Simulation summary

crystal, space group, case, functional, volume per atom [Å³ per atom], observed
potassium lithium neptunium bromide (KLiNp2Br8), P-1, -, r2SCAN+rVV10, 33.9, -
palladium silicide (Pd2Si), P4/nmm, -, PBEsol, 14.3, Pd2Si (P-62m): volume 13.94 Å³/atom (diffraction)
sodium iron chromium oxide (NaFeCr2O8), C2/m, -, PBEsol, 13.4, -
bcc lead, -, uniaxial strain ε = -0.5% along [001], PBEsol, 29.9, unstrained Pb (Fm-3m): volume 30.33 Å³/atom (diffraction)
intermetallic WTi2Al3, Amm2, uniaxial strain ε = +1.2% along [001], r2SCAN, 15.7, -
Ge4SSeTe2, Cmmm, -, vdW-DF-cx, 24.5, -
sodium cobalt rhodium fluoride (NaCoRhF6), P312, -, r2SCAN+U, 12.9, -
rubidium zinc phosphide (RbZnP), P6_3/mmc, -, PBEsol, 25.5, -
Ta2Mo2CN3, P3m1, -, PET-MAD-S 1.6 (machine-learned potential), 10.6, -
hafnium tin telluride (HfSnTe4), P3m1, "m/n superlattice, m = 2, n = 2", PBEsol, 30.2, -
bismuth telluroiodide (BiTeI), P3m1, -, r2SCAN+rVV10, 38.4, -
intermetallic La3Cu4Al4, I-43m, -, PBEsol, 19.9, -
C2F6O3, P-1, at a pressure of 3 GPa, r2SCAN+D3(BJ), 10.3, C2F6O3 (P-1) at ambient pressure: volume 12.73 Å³/atom (diffraction)
titanium vanadium oxide (Ti4VO8), P1, -, r2SCAN+U, 11.5, -
barium calcium beryllium antimonide (BaCaBeSb2), Cmc2_1, at a pressure of 0.5 GPa, r2SCAN, 29.8, -
Cd0.514Hg0.486Te, F-43m, random solid solution, r2SCAN+rVV10, 34.7, -
Sr3Ta2TiO9, P-3m1, -1.6% uniaxial strain along [11-20], PBEsol+D3(BJ)-ATM, 12.3, -
intermetallic Ni3Cu2Pt, C2/m, -, EAM (force field), 11.4, -
hafnium titanium chromium nitride (Hf2TiCrN4), P2/m, -, PBEsol, 10.1, -
intermetallic TaVIr2, P4/mmm, "m/n superlattice, m = 3, n = 3", PET-OMat-S (machine-learned potential), 15.0, -
β-hafnium molybdate, -, (001) in-plane biaxial strain of +2%, PET-OMAD-S (machine-learned potential), 13.0, -
magnesium copper phosphide (MgCu4P2), P4_2/mnm, -, r2SCAN, 13.5, -
gadolinium iron oxide (GdFeO4), I4_1/amd, -, r2SCAN+U, 13.6, -
Y6BiSb3Se2, C2/m, -, r2SCAN+rVV10, 27.9, -
intermetallic La4CuAg, P4/mmm, -, r2SCAN, 30.2, -
Ca2Cu2BiSb, P-4m2, -, PBEsol, 22.9, -
intermetallic La4RhAl12, Im-3m, -, r2SCAN, 20.8, -
Co0.492Au0.508, Fm-3m, random alloy, r2SCAN, 14.7, -
platinum oxide (Pt3O8), R-3, -, HSE06, 10.4, -
YPdSn, P-62m, -, vdW-DF-cx, 21.4, -
SrFePoO6, C2, -, r2SCAN+U, 14.5, -
intermetallic Ba2Pd3Zn5, Ibam, -, r2SCAN, 21.3, -